DFT results

When Cd(OH)2 (Cm) is measured, the volume is 9.85 Å³/atom (diffraction).
Q: What does r2SCAN+rVV10 give for Cd(OH)2 [Cm]?
A: The volume per atom is 9.8 Å³/atom.